{"formula": "Cd2Hg2S3Se", "sg": "Pmm2", "xc": "AM05", "remark": "doubtful: the gap is so narrow that the bands may be crossed or inverted", "calculated direct gap E_g,dir [eV]": 0.091}
{"formula": "Ga4N3P", "sg": "Pm, No. 6", "case": "in the unit cell of Al4N3P", "xc": "r2SCAN0", "calculated direct gap E_g,dir [eV]": 1.630}
{"formula": "R-niobium pentoxide", "sg": "C2/m, No. 12", "case": "uniaxially strained by -2% along [010]", "xc": "GW (G₀W₀@r2SCAN)", "calculated direct gap E_g,dir [eV]": 4.458, "experiment": "unstrained Nb2O5 (orthorhombic T-phase, Pbam): band gap = 3.42 eV (powder, UV-vis spectroscopy)"}
{"formula": "chalcopyrite cadmium silicon arsenide", "case": "applied [110]–[001] shear of +1.5%", "xc": "hybrid DFT (HSE06)", "calculated direct gap E_g,dir [eV]": 1.408, "E(ε) − E(0) [meV atom⁻¹]": 0.813, "shear stress [GPa]": 0.724, "experiment": "unstrained CdSiAs2 (I-42d): band gap = 1.6 eV"}
{"formula": "aluminum selenide", "sg": "P3m1, No. 156", "case": "2D sheet, 2 monolayers", "xc": "sX-LDA", "remark": "doubtful: the gap is so narrow that the bands may be crossed or inverted", "calculated direct gap E_g,dir [eV]": 0.527, "experiment": "bulk Al2Se3 (defect wurtzite, P63mc): band gap = 3.1 eV (300 K)"}
{"formula": "ordered HgS0.25Se0.75", "sg": "Cm, No. 8", "case": "in the unit cell of Cd4SSe3", "xc": "revM11", "calculated direct gap E_g,dir [eV]": 3.948}
{"formula": "beta-gallium oxide", "case": "ε_biax = -2.4% in the (100) plane", "xc": "B3PW91", "calculated direct gap E_g,dir [eV]": 4.543, "experiment": "unstrained Ga2O3 (β, monoclinic, C2/m): smallest direct gap = 4.76 eV"}
{"formula": "chalcopyrite cadmium germanium arsenide", "xc": "hybrid DFT (HSE06)", "calculated direct gap E_g,dir [eV]": 0.518, "experiment": "band gap = 0.53 eV (chalcopyrite, 298 K)"}